Computed values

| Compound | Space group | Method | Shear elastic modulus [GPa] | Elastic modulus [GPa] | Poisson's ratio | Mass per unit volume [g cm⁻³] | K [GPa] | Universal anisotropy | experiment |
|---|---|---|---|---|---|---|---|---|---|
| AsS | Pbcn | r2SCAN+rVV10 | 15.9 | 39.1 | 0.23 | 3.98 | 22.3 | 2.7 | AsS (P21/c): bulk modulus 10.5 GPa (single crystal, hydrostatic single-crystal X-ray diffraction to 5.4 GPa); AsS (realgar, P21/c): density 3.591 g/cm³ (298 K, X-ray) |